CuInCrS4 (Imma) by r²SCAN+SOC => magnetocrystalline anisotropy K 0.053 MJ/m³, E_MAE 0.044 meV per magnetic atom, spin magnetization 0.18 T
FePt7Cu4 (C2/m) by r²SCAN+SOC => magnetocrystalline anisotropy K 1.89 MJ/m³, E_MAE 2.0 meV per magnetic atom, anisotropy field Ba 14 T, magnetic hardness parameter 4.60, theoretical limit of the magnetic energy product (BH)_max 22 kJ/m³, spin magnetization 0.34 T
Sr2ZnRhO6 (R-3) by r²SCAN+SOC => magnetocrystalline anisotropy K 0.38 MJ/m³, E_MAE 0.29 meV per magnetic atom
ZrCoPt2 (I4/mmm) by r²SCAN+SOC => magnetocrystalline anisotropy K 1.20 MJ/m³, E_MAE 0.47 meV per magnetic atom, anisotropy field Ba 9.3 T, magnetic hardness parameter 3.77, theoretical limit of the magnetic energy product (BH)_max 21 kJ/m³, spin magnetization 0.33 T
Zr6CrAl2 (P-62m) by r²SCAN+SOC => magnetocrystalline anisotropy K 0.041 MJ/m³, E_MAE 0.049 meV per magnetic atom
hexagonal MnNiGa by r²SCAN+SOC => magnetocrystalline anisotropy K 0.88 MJ/m³, magnetic hardness parameter 0.89, theoretical limit of the magnetic energy product (BH)_max 279 kJ/m³, spin magnetization 1.18 T
Hf3FeGa3Ge2 (P-62m) by r²SCAN+SOC => magnetocrystalline anisotropy K 0.34 MJ/m³, E_MAE 0.31 meV per magnetic atom
Ni3Pt2Cu3 (Pmmm) by r²SCAN+SOC => magnetocrystalline anisotropy K 0.56 MJ/m³, E_MAE 0.11 meV per magnetic atom, anisotropy field Ba 4.3 T, magnetic hardness parameter 2.57, theoretical limit of the magnetic energy product (BH)_max 21 kJ/m³, spin magnetization 0.33 T
Th2Zn17-type Y2Fe17N3 by r²SCAN+SOC => magnetocrystalline anisotropy K -0.49 MJ/m³, E_MAE -0.049 meV per magnetic atom, spin magnetization 1.88 T; vs lab value: Y2Fe17N3 (Th2Ni17 type, P63/mmc): magnetic anisotropy constant -1.1 MJ/m³; Y2Fe17N3 (phase not stated): saturation magnetisation 1.46 T (298 K)
VTe3 (Cmcm) by r²SCAN+SOC => magnetocrystalline anisotropy K 1.05 MJ/m³, E_MAE 0.66 meV per magnetic atom
CrGeON (P4/mmm) by r²SCAN+SOC => magnetocrystalline anisotropy K -0.64 MJ/m³
Fe2AlB2 (Cmmm) by r²SCAN+SOC => magnetocrystalline anisotropy K 0.18 MJ/m³, E_MAE 0.025 meV per magnetic atom, anisotropy field Ba 0.59 T, magnetic hardness parameter 0.62, theoretical limit of the magnetic energy product (BH)_max 118 kJ/m³, spin magnetization 0.77 T; vs lab value: saturation moment per atom 0.5 μB (orthorhombic AlFe2B2 type, powder, SQUID magnetometry)
CoRh5Pt6 (Immm) by r²SCAN+SOC => magnetocrystalline anisotropy K 3.38 MJ/m³, E_MAE 3.6 meV per magnetic atom, anisotropy field Ba 17 T, magnetic hardness parameter 4.24, theoretical limit of the magnetic energy product (BH)_max 47 kJ/m³, spin magnetization 0.49 T
K3Na3VBr8 (R-3m) by r²SCAN+SOC => magnetocrystalline anisotropy K 0.0035 MJ/m³, E_MAE 0.010 meV per magnetic atom, spin magnetization 0.08 T
SrMnRhP2 (I-4m2) by r²SCAN+SOC => magnetocrystalline anisotropy K 0.49 MJ/m³, E_MAE 0.28 meV per magnetic atom
V14WFe (Cmmm) by r²SCAN+SOC => magnetocrystalline anisotropy K 0.24 MJ/m³, E_MAE 0.079 meV per magnetic atom, spin magnetization 0.11 T
C6H12MnN8O2 (C2/c) by r²SCAN+SOC => magnetocrystalline anisotropy K 0.0036 MJ/m³, E_MAE 0.0062 meV per magnetic atom
Mg2FePd9 (P4/mmm) by r²SCAN+SOC => magnetocrystalline anisotropy K -0.18 MJ/m³, spin magnetization 0.31 T
Fe2CoZn (P4/mmm) by r²SCAN+SOC => magnetocrystalline anisotropy K 1.92 MJ/m³, E_MAE 0.19 meV per magnetic atom, anisotropy field Ba 2.8 T, magnetic hardness parameter 0.91, theoretical limit of the magnetic energy product (BH)_max 582 kJ/m³, spin magnetization 1.71 T
HfCrMn (Imma) by r²SCAN+SOC => magnetocrystalline anisotropy K 5.01 MJ/m³, E_MAE 0.74 meV per magnetic atom
Zr2CrNiIr2Al2 (P-4m2) by r²SCAN+SOC => magnetocrystalline anisotropy K 2.39 MJ/m³, E_MAE 0.93 meV per magnetic atom, spin magnetization 0.19 T
CsZnCrCl6 (P312) by r²SCAN+SOC => magnetocrystalline anisotropy K 0.0054 MJ/m³, E_MAE 0.0088 meV per magnetic atom
RuRh2Pt9 (P4/mmm) by r²SCAN+SOC => magnetocrystalline anisotropy K 0.56 MJ/m³, E_MAE 0.63 meV per magnetic atom
Fe4NiPt (Pmmm) by r²SCAN+SOC => magnetocrystalline anisotropy K 2.59 MJ/m³, E_MAE 0.24 meV per magnetic atom, anisotropy field Ba 3.2 T, magnetic hardness parameter 0.89, theoretical limit of the magnetic energy product (BH)_max 809 kJ/m³, spin magnetization 2.02 T